Simulation summary

* CoTi(PO₄)₂ (P1): DFT-HSE06 computed smallest direct gap 2.47 eV
* LiNbO₃ (R3m): DFT-HSE06 computed smallest direct gap 5.24 eV, bandgap calculated with spin–orbit coupling (SOC) 4.19 eV; vs lab value: LiNbO3 (R3c): smallest direct gap = 4.12 eV (optical absorption), band gap = 4.0 eV (approximate)
* Ba₃Np₂O₇ (I4/mmm): DFT-HSE06 computed smallest direct gap 3.00 eV
* Cs2CoRhS4 (Fddd): r²SCAN+rVV10 computed smallest direct gap 0.31 eV
* Sn₅Se₄ (P2₁/c): r²SCAN+rVV10 computed smallest direct gap 0.59 eV, bandgap calculated with spin–orbit coupling (SOC) 0.20 eV
* Rb₂U₂SnSe₆ (C2/m): DFT-HSE06 computed smallest direct gap 1.85 eV
* PbTm₂S₄ (Pnma): DFT-HSE06 (remark: 4f levels left out) computed smallest direct gap 3.21 eV
* Tl₂Ca₄O₆(CO₃) (Imm2): DFT-r2SCAN computed smallest direct gap 2.72 eV, bandgap calculated with spin–orbit coupling (SOC) 1.76 eV
* Na₂AuAsI₆ (R3): r²SCAN+rVV10 computed smallest direct gap 2.10 eV, bandgap calculated with spin–orbit coupling (SOC) 1.96 eV
* C₉H₁₄Cl₄ (P-1): DFT-HSE06 computed smallest direct gap 6.00 eV, bandgap calculated with spin–orbit coupling (SOC) 5.98 eV
* LiUI6 (P-31m): DFT-HSE06 computed smallest direct gap 1.72 eV
* K₈MnGa₄Al₃O₁₆(OH)₄ (P1): DFT-HSE06 computed smallest direct gap 1.68 eV, bandgap calculated with spin–orbit coupling (SOC) 1.61 eV
* RbBa₃Te₃Br (P4/mmm): DFT-HSE06 computed smallest direct gap 2.44 eV, bandgap calculated with spin–orbit coupling (SOC) 2.15 eV
* Na₃TbEr₂O₆ (C2/m): DFT-r2SCAN (remark: 4f levels left out) computed smallest direct gap 4.97 eV
* Cs₂MgSi₄Te₈ (I-42m): DFT-HSE06 computed smallest direct gap 2.39 eV, bandgap calculated with spin–orbit coupling (SOC) 2.33 eV
* LaAgI₄ (C2/m): r²SCAN+rVV10 computed smallest direct gap 1.99 eV, bandgap calculated with spin–orbit coupling (SOC) 1.93 eV